{"compound": "KY2CuS4", "space_group": "Cmcm", "method": "DFT-r2SCAN", "net spin moment [μB per atom]": 0.00}
{"compound": "Mg₂CoO₄", "space_group": "P4₁22, No. 91", "method": "r2SCAN+U", "remark": "the magnetic order is undecided", "net spin moment [μB per atom]": 0.14}
{"compound": "PbAs2Te4", "space_group": "C2/c", "method": "r2SCAN+rVV10", "net spin moment [μB per atom]": 0.00}
{"compound": "Ti₄MoCu₃", "space_group": "P4/mmm, No. 123", "system": "on the lattice of Ti4MoRu3", "method": "DFT-HSE06", "net spin moment [μB per atom]": 0.33}
{"compound": "CoFeCrO4", "space_group": "Imma", "method": "r2SCAN+U", "net spin moment [μB per atom]": 0.14, "observed": "CoFeCrO4 (spinel, Fd-3m): saturation moment per atom 0.143 μB"}
{"compound": "LiLa3HfTiO9", "space_group": "P1", "method": "DFT-r2SCAN", "net spin moment [μB per atom]": 0.00}
{"compound": "BaSrMgSi2O7", "space_group": "P21", "method": "DFT-r2SCAN", "net spin moment [μB per atom]": 0.00}
{"compound": "Cs₂AgF₄", "space_group": "Cmce, No. 64", "method": "HSEsol", "net spin moment [μB per atom]": 0.14, "observed": "saturation moment per atom 0.1286 μB (saturation magnetization)"}
{"compound": "SrAl₂As₂", "space_group": "P6₃/mmc, No. 194", "method": "DFT-r2SCAN", "net spin moment [μB per atom]": 0.00}
{"compound": "Sc₂Re", "space_group": "I4/mcm, No. 140", "method": "DFT-r2SCAN", "remark": "the magnetic order is undecided", "net spin moment [μB per atom]": 0.10}
{"compound": "Mo2Si4O7(PO4)4", "space_group": "P-1", "method": "r2SCAN+U", "net spin moment [μB per atom]": 0.00}
{"compound": "Y₄FeRuCo₂", "space_group": "Pm, No. 6", "system": "+1.5% biaxial strain in the (010) plane", "method": "DFT-r2SCAN", "net spin moment [μB per atom]": 0.38}